DFT results

With r²SCAN, we obtain for Ca2RhIrO6 in P2_1/c, no. 14 a volume per atom of 11.4 Å³/atom.
Calculations on Zr5Ge2Te2 in Cmce with r²SCAN yield an unscreened intraband plasma energy of 1.51 eV, a smallest principal Drude plasma energy ħω_p of 1.29 eV, a lowest bulk plasmon energy of 17.86 eV, a fraction of incident sunlight absorbed by an opaque specimen of 47 %, a daylight transmittance of a 10 nm film of 33 % and a width of the photon-energy range with hyperbolic dispersion of 0.00 eV.
Calculations on CaAs2O6 in P6_3/mcm, no. 193 with r²SCAN yield a mean Bader effective charge QB of Ca of 1.69 e, a mean Bader effective charge QB of As of 2.89 e and a mean Bader effective charge QB of O of -1.24 e.
Calculations on AgAuSb in F-43m, no. 216 with r²SCAN yield a n(Sb 5p) per atom summed over filled states of 3.6 and a DOS-weighted average of E − EF over occupied Sb 5p states of -3.35 eV.
With HSE06, we obtain for Cs3NbO4 in Imm2, no. 44 (+0.75% isotropic strain within the (001) plane) a volume per atom of 27.2 Å³/atom.
Calculations on Cu4BeZnGe2Se6Te2 in Pm, no. 6 (+1.6% isotropic strain within the (001) plane) with PBEsol yield a strain energy of 4.055 meV atom⁻¹ and a ⟨σ∥⟩ (tension positive) of 1.895 GPa.
With HSE06, we obtain for LaMoO4 in P21/c a calculated minimum direct band gap of 1.54 eV.
Calculations on HfIr2VO8 in C222, no. 21 with SCAN (remark: doubtful: it includes the strain energy of another functional's geometry) yield an E_f of -1.88 eV per atom.
With PBEsol+DMFT, we obtain for NiS2 in Pnnm, no. 58 (keeping the NiSe2 lattice) a largest local d moment surviving at long times in the paramagnet of 0.657 μ_B, a maximum instantaneous local moment of a d shell of 1.177 μ_B and a QP mass enhancement of 2.399.
Calculations on Ba2Ag7Zn in P-4m2, no. 115 with r²SCAN yield a Fermi-level density of states of 0.35 per eV per atom.
Calculations on Rh6Al2B in Fm-3m, no. 225 with r²SCAN yield an imaginary dielectric function ε2 (interband only) at 3 eV of 13 and an imaginary dielectric function ε2 (interband only) at 5 eV of 6.7.
With r2SCAN+SOC, we obtain for conduction electrons in Na7Al3O8 in P-1, no. 2 a 900 K Seebeck coefficient when doped to 1e+18 carriers per cubic centimeter of -531 μV/K, a 900 K Seebeck coefficient when doped to 1e+19 carriers per cubic centimeter of -335 μV/K and a 900 K Seebeck coefficient when doped to 1e+20 carriers per cubic centimeter of -154 μV/K.
Calculations on antifluorite Li2Te in Fm-3m with HSE06+BSE yield a refractive index at 589 nm including excitonic effects of 2.546.
Calculations on LiCaSb in Pnma, no. 62 with r2SCAN+SOC (remark: The undoped crystal's own electrons and holes change the coefficient by 10 μV/K or more up to 10¹⁸ per cm³ at 900 K, and the second set's often at heavier doping and lower temperature too. Those values hang on the gap, and on giving electrons and holes the same relaxation time. r2SCAN usually makes a gap too narrow. HSE06 gives these bands a gap of 1.06 eV) yield an intrinsic S at T = 600 K (DOS scattering model) of 654 μV/K and an intrinsic S at T = 900 K (DOS scattering model) of 433 μV/K.
Calculations on Zr3AsTe3 in P2_1/m, no. 11 with r2SCAN+rVV10 yield a n(Te 5s) per atom summed over filled states of 1.8, a DOS-weighted average of E − EF over occupied Te 5s states of -11.70 eV, a n(Te 5p) per atom summed over filled states of 4.4 and a DOS-weighted average of E − EF over occupied Te 5p states of -3.33 eV.
With LDA (VWN), we obtain for Co4CuIn in F-43m, no. 216 a magnetization M of 0.94 Bohr magnetons per atom.
With r2SCAN+rVV10, we obtain for C7H6AgN5 in P2_1/c, no. 14 a bulk modulus K of 24 GPa.
With PET-OMat-S (machine-learned potential), we obtain for Zr2CuAs2 in P6_3/mmc, no. 194 an E_f of -0.79 eV per atom.
Calculations on CaPdPb in P-62m with r²SCAN yield an rms Fermi velocity of 0.51 ×10⁶ m/s, a logarithmic average phonon frequency ω_log of 8.7 meV, a coupling-weighted RMS phonon energy of 12 meV, a product λ⟨ω²⟩ of electron-phonon coupling strength and mean-square phonon energy of 66 meV², a phonon energy at which the cumulative electron-phonon coupling λ(ω) reaches half its total of 8.8 meV and a maximum phonon energy of 25 meV.
With r2SCAN+U, we obtain for NaCo(SO4)F·2H2O in P2_1/m, no. 11 an EFG Vzz (Na) of -1.09 ×10²¹ V/m², an asymmetry parameter η of the Na EFG tensor of 0.24, a magnitude of CQ(Na) of 2.73 MHz, a highest nuclear quadrupole resonance frequency of sodium of 1.38 MHz, an EFG Vzz (Co) of 10.1 ×10²¹ V/m² and an asymmetry parameter η of the Co EFG tensor of 0.34.
With r2SCAN+rVV10, we obtain for Tl4OF2 in I-42m, no. 121 an energy above the convex hull of 106 meV atom⁻¹, a cohesive energy per atom of 3.27 eV per atom, a mass density of 9.20 g cm⁻³ and a heat of formation with spin-orbit effects included of -1.185 eV per atom.
Calculations on Ni4N in Pm-3m, no. 221 (biaxially strained by -2.4% in the (001) plane, cell otherwise fixed) with PBEsol yield a lowest zone-center optical phonon frequency (negative if imaginary) of -41.37 cm-1.
With r²SCAN, we obtain for La12InSi5 in Immm, no. 71 a Fermi-level density of states of 0.81 per eV per atom.
Calculations on PbCdSn2Se4 in C2/m, no. 12 with HSE06 yield a calculated direct band gap of 1.012 eV.
Calculations on Rh2PdSi2 in P4/mbm, no. 127 with r²SCAN yield an E_f of -0.74 eV per atom.
With r²SCAN, we obtain for TlC3H2S in P-1, no. 2 an elastic constant C11 of 29.2 GPa, an elastic constant C12 of 11.1 GPa, an elastic constant C13 of 8.3 GPa, an elastic constant C22 of 21.2 GPa, an elastic constant C23 of 14.6 GPa and an elastic constant C33 of 56.1 GPa.
Calculations on Au8InSb4 in P-1, no. 2 with r²SCAN yield a dNN(Au–Sb) of 2.70 Å and a dNN(Au–In) of 2.79 Å.
As measured, LaZn (Pm-3m) has a volume of 26.37 Å³/atom (diffraction). With rev-vdW-DF2, we obtain for LaZn in Pm-3m, no. 221 a volume per atom of 26.6 Å³/atom.
Calculations on CrAlB4 in Immm, no. 71 with r2SCAN+SOC yield a Cr orbital moment for magnetization along the a axis of -0.017 μ_B.
Calculations on a neutral Se vacancy in Au3VSe4 in P-43m (32-atom cell, from the pure elements) with HSE06 (remark: doubtful: it includes the strain energy of another functional's geometry) yield a defect formation energy of 1.42 eV.
With HSE06, we obtain for a zinc-site vacancy in CdZn4Te4Se in Imm2, no. 44 (Wyck. 4d, x/a = 0, y/b = 0.4, z/c = 0.03) (remark: further charges may be stable) a (−1/−2) charge transition level above the VBM of 0.56 eV and a (−1/−2) charge transition level below the CBM of 1.47 eV.
Calculations on Ni2FeAsO6 in R3 (at 300 K) with r2SCAN+U yield a lattice thermal conductivity (κl) along [100] of 15 W/(m·K), a lattice thermal conductivity along the b axis of 15 W/(m·K) and a κL along c of 15 W/(m·K).